Simulation summary

compound	symmetry	system	method	remark	result	experiment
Sc5Rh4Au	P4/mmm, No. 123	-	DFT-r2SCAN	-	elastic constant (C11) 230 GPa; elastic constant (C12) 91.7 GPa; elastic constant (C13) 104 GPa; elastic constant (C33) 214 GPa; elastic constant (C44) 54.1 GPa; elastic constant (C66) 49.5 GPa	-
InAl3N4	Pm, No. 6	-	GLLB-SC	-	mean electron effective mass 0.28 electron masses	-
Pbcn W2C(111) on I-42d SiO2(001)	-	-	r²SCAN+rVV10 with HSE06 band edges	this method failed a lab check: a barrier's change between two metals on one substrate	electron barrier 3.22 eV; hole barrier 4.61 eV	-
ScAgC	C2/m, No. 12	-	DFT-r2SCAN	-	volume 16.3 Å³ per atom	-
C16H18Br2N2NiO2S4	P-1, No. 2	-	r²SCAN+rVV10	-	mean Bader charge (Br) -0.05 e	-
Ba3SrSb2O9	P-1, No. 2	silicon atom occupying an antimony lattice site (Si_Sb), 2i, frac. coords. 0.36 0.69 0.16, growth conditions minimizing the defect's E_form	r²SCAN with HSE06 band edges	-	formation energy with Fermi level at valence band top (charge 0) 2.32 eV; formation energy with Fermi level at valence band top (charge -1) 4.30 eV	-
RbFeNbSe3	P21/m	-	DFT-r2SCAN	-	mean electron effective mass 0.97 electron masses	-
ThNF	R-3m, No. 166	at a temperature of 600 K	DFT-r2SCAN	-	median free path (heat carriers) 17 nm; median speed (heat carriers) 2.5 km/s; median lifetime (heat carriers) 6.4 ps	-
Cs2CoPdO4	C2/m	-	r²SCAN+U+rVV10	-	mean Bader charge (Cs) 0.86 e; mean Bader charge (Co) 1.51 e; mean Bader charge (Pd) 0.85 e; mean Bader charge (O) -1.02 e	-
Ag2BeGeSe4	I-4, No. 82	missing selenium atom (V_Se)	r²SCAN with HSE06 band edges	-	zero phonon line (electron capture at charge +1) 1.30 eV; relaxation energy (electron capture at charge +1) 0.38 eV; mean phonon energy (electron capture at charge +1) 26 meV; lower bound on the Huang Rhys factor (electron capture at charge +1) 14.3; classical barrier to nonradiative capture (electron capture at charge +1) 0.56 eV; emission peak if radiative (electron capture at charge +1) 0.92 eV	-
Mg4AgZn	I422, No. 97	-	DFT-r2SCAN	-	width of hyperbolic range 0.00 eV; mean interband ε2 from 800 to 2500 nm 66	-
TmNi4B	P6/mmm, No. 191	-	DFT-r2SCAN	-	field gradient Vzz (B) -0.61 ×10²¹ V/m²; field gradient's asymmetry (B) 0.00; quadrupole coupling size (B) 0.600 MHz; highest NQR line (B) 0.300 MHz	-
tetragonal AgInSe2	-	iridium atom occupying a silver lattice site (Ir_Ag), site fraction 1/8	DFT-PBEsol	doubtful: the moment doesn't fit the electron count, so bands are partly filled on this k-mesh	net spin moment of the cell 0.815 μB; largest spin moment on one atom 0.342 μB	-
KTaO3/LaScO3 heterojunction on a (001) BaSn0.5Ge0.5O3 substrate	-	-	a dielectric-dependent hybrid + SOC	-	hole barrier from the first layer into the second -0.0201 eV; computed first layer's gap 3.71 eV; computed second layer's gap 6.18 eV	-
MgIr	C2/m	-	DFT-r2SCAN	metallic, and in good metals electrons carry most of the heat	bulk over shear modulus 2.11; longitudinal sound speed 4.43 km/s; transverse sound speed 2.39 km/s; mean sound speed 2.67 km/s; Debye temperature 320 K; minimum lattice thermal conductivity 0.83 W/(m K)	-
LaPd2	Fd-3m, No. 227	-	PBEsol+DMFT	-	largest lasting moment of a d shell in the paramagnet 0.013 μB; largest instantaneous moment of a d shell 0.722 μB; mass enhancement of the quasiparticles 1.015	-
ScNi2IrB	P4/mmm	-	DFT-r2SCAN	metallic, and in good metals electrons carry most of the heat	bulk over shear modulus 3.09; longitudinal sound speed 5.38 km/s; transverse sound speed 2.56 km/s; mean sound speed 2.88 km/s; Debye temperature 369 K; minimum lattice thermal conductivity 1.1 W/(m K)	-
NiPdAgIn	F-43m, No. 216	-	DFT-r2SCAN	-	interband ε2 (3 eV) 7.6; interband ε2 (5 eV) 4.8	-
ZnSnSbP	Cc	-	DFT-r2SCAN	-	mean distance from P to its 4 nearest neighbours 2.467 Å; mean distance from Sb to its 4 nearest neighbours 2.729 Å	-
Ti2Ru5SiB2	P4/mbm, No. 127	-	DFT-r2SCAN	-	electrons per atom (filled shells, Ti 3d) 2.7; band centre from the Fermi level (filled shells, Ti 3d) -2.15 eV; electrons per atom (filled shells, Ru 4d) 7.3; band centre from the Fermi level (filled shells, Ru 4d) -2.87 eV; electrons per atom (filled shells, Si 3p) 2.7; band centre from the Fermi level (filled shells, Si 3p) -4.21 eV	-
SrAg6Al4Ge2O12	Cm, No. 8	-	DFT-r2SCAN	-	volume 12.4 Å³ per atom	-
MnRhTiSe4	Cm, No. 8	-	DFT-r2SCAN	without LO-TO splitting	highest zone-center phonon frequency 319 cm⁻¹	-
Ra2HoCu2CoO7	Pmmm	-	DFT-HSE06	4f levels left out	computed least direct gap 1.70 eV	-
antifluorite Rb2Se	Fm-3m, No. 225	(331) surface, Rb-terminated, with Se beneath, from the bulk band edges	DFT-HSE06	-	surface ionization energy 3.96 eV	-
hexagonal Mg(0001) with an α-Ga(111) overlayer	-	-	r²SCAN+rVV10	-	work of separation 1.47 J/m²; shortest distance across 2.65 Å; contact potential 0.608 eV	-
Cl	I-43m, No. 217	-	GLLB-SC	-	computed band gap 4.21 eV	-
AgSbS2	R-3, No. 148	-	r²SCAN+rVV10	-	volume 22.7 Å³ per atom	AgSbS2 (C2/c): volume = 23.17 Å³/atom (diffraction)
phosphorene on MgAl2S4	-	-	HSE06 with r²SCAN's spin-orbit shift	-	computed lower sheet's gap 3.018 eV; computed upper sheet's gap 1.554 eV	-
cubic CdTe(100) with a monoclinic CuNbO3(110) overlayer	-	-	r²SCAN+rVV10	-	work of separation 0.661 J/m²; shortest distance across 2.33 Å; interface dipole 0.406 eV	-
CuZn2(PO4)2	P-1, No. 2	-	DFT-HSE06	-	computed band gap 4.03 eV	-
TlBa2SbO6	Fm-3m, No. 225	-	r²SCAN + SOC	The undoped crystal's own electrons and holes change the coefficient by 10 μV/K or more up to 10¹⁹ per cm³ at 300 K, up to 10²⁰ at 600 K and up to 10²¹ at 900 K, and the second set's often at heavier doping and lower temperature too. Those values, of which some even have their sign reversed, hang on the gap, and on giving electrons and holes the same relaxation time. r2SCAN usually makes a gap too narrow. HSE06 gives these bands a gap of 1.10 eV	undoped Seebeck coefficient with scattering by density of states (300 K) -282 μV/K; undoped Seebeck coefficient with scattering by density of states (600 K) -126 μV/K; undoped Seebeck coefficient with scattering by density of states (900 K) -88 μV/K	-
beta-MnS	-	-	DFT-r2SCAN	-	Neel temperature 135 K; mean field temperature 366 K; Curie Weiss temperature -1050 K; magnon bandwidth 57 meV	Néel temperature = 110 K (β), Curie-Weiss temperature = -975 K (β)